Computed values

1. Mn3(AsO4)2 in P2_1/c: r2SCAN+U V/N 13.1 Å³ per atom [measured: volume = 13.01 Å³/atom (293 K, diffraction)]